Computed values

Task: estimate the r²SCAN result for Ni15Hf (#123).
Answer: energy above the convex hull 42 meV/atom, cohesion energy 4.84 eV atom⁻¹, N(E_F) 1.12 per eV per atom, γ_band 42.2 mJ/(mol K²), calculated density 9.92 g/cm³ and DFT+SOC formation energy -0.084 eV atom⁻¹

Q: What does r²SCAN give for Au4PtIr3La8 (#166)?
A: The energy above the convex hull is 33 meV/atom, the cohesion energy is 5.42 eV atom⁻¹, the N(E_F) is 0.54 per eV per atom, the γ_band is 20.2 mJ/(mol K²), the calculated density is 9.85 g/cm³ and the DFT+SOC formation energy is -0.881 eV atom⁻¹.

Task: estimate the r2SCAN+rVV10 result for MoLu6Sb2 (#189).
Answer: energy above the convex hull 0.0 meV/atom, cohesion energy 4.95 eV atom⁻¹, N(E_F) 0.26 per eV per atom, γ_band 5.40 mJ/(mol K²), calculated density 10.07 g/cm³ and DFT+SOC formation energy -0.605 eV atom⁻¹

Task: estimate the r²SCAN result for SrSc4Pd5 (P4/mmm).
Answer: energy above the convex hull 10 meV/atom, cohesion energy 4.68 eV atom⁻¹, N(E_F) 0.54 per eV per atom, γ_band 12.6 mJ/(mol K²) and calculated density 6.91 g/cm³

Q: What does r²SCAN give for Sn2Ag2Ba (#139)?
A: The energy above the convex hull is 94 meV/atom, the cohesion energy is 3.20 eV atom⁻¹, the N(E_F) is 0.50 per eV per atom, the γ_band is 5.85 mJ/(mol K²), the calculated density is 7.20 g/cm³ and the DFT+SOC formation energy is -0.338 eV atom⁻¹.
In the lab, it shows a density of 7.47 g/cm³ (ThCr2Si2 type, X-ray density, X-ray diffraction).

Q: What does r²SCAN give for Ga9Au5Cs (#194)?
A: The energy above the convex hull is 0.0 meV/atom, the cohesion energy is 3.15 eV atom⁻¹, the N(E_F) is 0.34 per eV per atom, the γ_band is 11.9 mJ/(mol K²), the calculated density is 9.28 g/cm³ and the DFT+SOC formation energy is -0.275 eV atom⁻¹.

Task: estimate the r²SCAN result for AgGa (P-6m2).
Answer: energy above the convex hull 50 meV/atom, cohesion energy 2.81 eV atom⁻¹, N(E_F) 0.25 per eV per atom, γ_band 1.18 mJ/(mol K²) and calculated density 8.69 g/cm³

Q: What does r²SCAN give for MnRuSi (Pnma)?
A: The energy above the convex hull is 0.0 meV/atom, the cohesion energy is 5.26 eV atom⁻¹, the N(E_F) is 0.41 per eV per atom, the γ_band is 2.91 mJ/(mol K²) and the calculated density is 7.27 g/cm³.

Q: What does r²SCAN give for AlCoFe (#156)?
A: The energy above the convex hull is 81 meV/atom, the cohesion energy is 4.62 eV atom⁻¹, the N(E_F) is 0.58 per eV per atom, the γ_band is 4.08 mJ/(mol K²) and the calculated density is 6.75 g/cm³.

Q: What does r²SCAN give for Zn6Au8Mn (#148)?
A: The energy above the convex hull is 75 meV/atom, the cohesion energy is 2.80 eV atom⁻¹, the N(E_F) is 0.28 per eV per atom, the γ_band is 10.1 mJ/(mol K²), the calculated density is 12.75 g/cm³ and the DFT+SOC formation energy is -0.179 eV atom⁻¹.

Q: What does r²SCAN give for Pt5Co3 (#123)?
A: The energy above the convex hull is 1 meV/atom, the cohesion energy is 5.47 eV atom⁻¹, the N(E_F) is 0.68 per eV per atom, the γ_band is 12.72 mJ/(mol K²), the calculated density is 17.26 g/cm³ and the DFT+SOC formation energy is -0.132 eV atom⁻¹.

Q: What does r²SCAN give for MnTaSi (#38)?
A: The energy above the convex hull is 24 meV/atom, the cohesion energy is 5.84 eV atom⁻¹, the N(E_F) is 0.50 per eV per atom, the γ_band is 3.54 mJ/(mol K²), the calculated density is 10.4 g/cm³ and the DFT+SOC formation energy is -0.556 eV atom⁻¹.

Task: estimate the r²SCAN result for SnPdTm (#189) (remark: 4f levels left out).
Answer: energy above the convex hull 0.0 meV/atom, N(E_F) 0.33 per eV per atom, γ_band 2.37 mJ/(mol K²), calculated density 10.38 g/cm³ and DFT+SOC formation energy -0.976 eV atom⁻¹

Q: What does r²SCAN give for Pt6Rh2Ni (#12)?
A: The energy above the convex hull is 17 meV/atom, the cohesion energy is 5.56 eV atom⁻¹, the N(E_F) is 1.15 per eV per atom, the γ_band is 24.48 mJ/(mol K²), the calculated density is 18.16 g/cm³ and the DFT+SOC formation energy is -0.041 eV atom⁻¹.

Task: estimate the r²SCAN result for Zr5NbC6 (C2/m).
Answer: energy above the convex hull 0.0 meV/atom, cohesion energy 7.67 eV atom⁻¹, N(E_F) 0.18 per eV per atom, γ_band 5.2 mJ/(mol K²) and calculated density 6.76 g/cm³

Q: What does r²SCAN give for Ga2Ni (#139)?
A: The energy above the convex hull is 30 meV/atom, the cohesion energy is 3.78 eV atom⁻¹, the N(E_F) is 0.36 per eV per atom, the γ_band is 2.52 mJ/(mol K²) and the calculated density is 7.40 g/cm³.

Task: estimate the r2SCAN+rVV10 result for Am3NaI8 (#166).
Answer: energy above the convex hull 0.0 meV/atom, cohesion energy 3.27 eV atom⁻¹, N(E_F) 0.79 per eV per atom, γ_band 22.2 mJ/(mol K²), calculated density 5.86 g/cm³ and DFT+SOC formation energy -1.517 eV atom⁻¹

Q: What does r²SCAN give for MgCu5Au7 (Imm2)?
A: The energy above the convex hull is 54 meV/atom, the cohesion energy is 3.58 eV atom⁻¹, the N(E_F) is 0.28 per eV per atom, the γ_band is 8.7 mJ/(mol K²), the calculated density is 13.94 g/cm³ and the DFT+SOC formation energy is -0.112 eV atom⁻¹.

Task: estimate the r²SCAN result for Pt2SrO4 (#88).
Answer: energy above the convex hull 36 meV/atom, cohesion energy 4.91 eV atom⁻¹, N(E_F) 0.48 per eV per atom, γ_band 7.98 mJ/(mol K²), calculated density 9.62 g/cm³ and DFT+SOC formation energy -1.435 eV atom⁻¹

Q: What does r²SCAN give for Pt4Pd4W (#139)?
A: The energy above the convex hull is 0.0 meV/atom, the cohesion energy is 5.41 eV atom⁻¹, the N(E_F) is 0.94 per eV per atom, the γ_band is 19.98 mJ/(mol K²), the calculated density is 16.99 g/cm³ and the DFT+SOC formation energy is -0.169 eV atom⁻¹.

Q: What does r²SCAN give for Zn4Pd2Y (#136)?
A: The energy above the convex hull is 30 meV/atom, the cohesion energy is 3.17 eV atom⁻¹, the N(E_F) is 0.34 per eV per atom, the γ_band is 5.53 mJ/(mol K²) and the calculated density is 8.05 g/cm³.

Task: estimate the r²SCAN result for Ni2ScTh2 (#127).
Answer: energy above the convex hull 0.0 meV/atom, cohesion energy 5.40 eV atom⁻¹, N(E_F) 0.80 per eV per atom, γ_band 9.45 mJ/(mol K²), calculated density 9.69 g/cm³ and DFT+SOC formation energy -0.390 eV atom⁻¹

Q: What does r²SCAN give for ordered ScMg0.5Zn1.5 (#123)?
A: The energy above the convex hull is 50 meV/atom, the cohesion energy is 2.67 eV atom⁻¹, the N(E_F) is 0.53 per eV per atom, the γ_band is 3.72 mJ/(mol K²) and the calculated density is 4.75 g/cm³.

Task: estimate the r²SCAN result for Sn3PdRu2Sc3 (#189).
Answer: energy above the convex hull 75 meV/atom, cohesion energy 4.94 eV atom⁻¹, N(E_F) 0.73 per eV per atom, γ_band 15.48 mJ/(mol K²), calculated density 7.84 g/cm³ and DFT+SOC formation energy -0.655 eV atom⁻¹

Task: estimate the r2SCAN+U result for Mn3TlO8 (#12).
Answer: energy above the convex hull 302 meV/atom, N(E_F) 0.26 per eV per atom, γ_band 7.4 mJ/(mol K²), calculated density 4.94 g/cm³ and DFT+SOC formation energy -1.254 eV atom⁻¹

Task: estimate the r²SCAN result for Zr2Cu2Al3 (Cmcm).
Answer: energy above the convex hull 108 meV/atom, cohesion energy 4.68 eV atom⁻¹, N(E_F) 0.29 per eV per atom, γ_band 4.76 mJ/(mol K²) and calculated density 5.51 g/cm³

Task: estimate the r²SCAN result for LaRhSn (P-62m).
Answer: energy above the convex hull 0.0 meV/atom, cohesion energy 5.15 eV atom⁻¹, N(E_F) 0.83 per eV per atom, γ_band 5.88 mJ/(mol K²), calculated density 8.66 g/cm³ and DFT+SOC formation energy -0.936 eV atom⁻¹
Experimentally, LaRhSn (P-62m) has a Sommerfeld coefficient of 11.16 mJ/(mol K²) (from the heat capacity, on a single crystal).

Task: estimate the r²SCAN result for Ru4Zr3Y (#166).
Answer: energy above the convex hull 15 meV/atom, cohesion energy 6.43 eV atom⁻¹, N(E_F) 0.26 per eV per atom, γ_band 4.96 mJ/(mol K²) and calculated density 8.91 g/cm³

Q: What does r²SCAN give for CrYAs3 (#26)?
A: The energy above the convex hull is 124 meV/atom, the cohesion energy is 4.01 eV atom⁻¹, the N(E_F) is 0.40 per eV per atom, the γ_band is 4.70 mJ/(mol K²) and the calculated density is 6.27 g/cm³.

Task: estimate the r²SCAN result for Ni6MgSc5 (#71).
Answer: energy above the convex hull 20 meV/atom, cohesion energy 4.56 eV atom⁻¹, N(E_F) 0.60 per eV per atom, γ_band 17.0 mJ/(mol K²) and calculated density 5.43 g/cm³

Task: estimate the r²SCAN result for Sn12Co4La (#204).
Answer: energy above the convex hull 110 meV/atom, cohesion energy 3.67 eV atom⁻¹, N(E_F) 0.49 per eV per atom, γ_band 19.7 mJ/(mol K²), calculated density 7.69 g/cm³ and DFT+SOC formation energy -0.022 eV atom⁻¹

Q: What does r²SCAN give for RhAs (P4/nmm)?
A: The energy above the convex hull is 137 meV/atom, the cohesion energy is 4.57 eV atom⁻¹, the N(E_F) is 0.25 per eV per atom, the γ_band is 1.18 mJ/(mol K²) and the calculated density is 9.65 g/cm³.
In the lab, RhAs (cherepanovite, Pnma) shows a density of 9.72 g/cm³ (natural mineral with minor Ru, Pt, Ni, calculated from X-ray cell).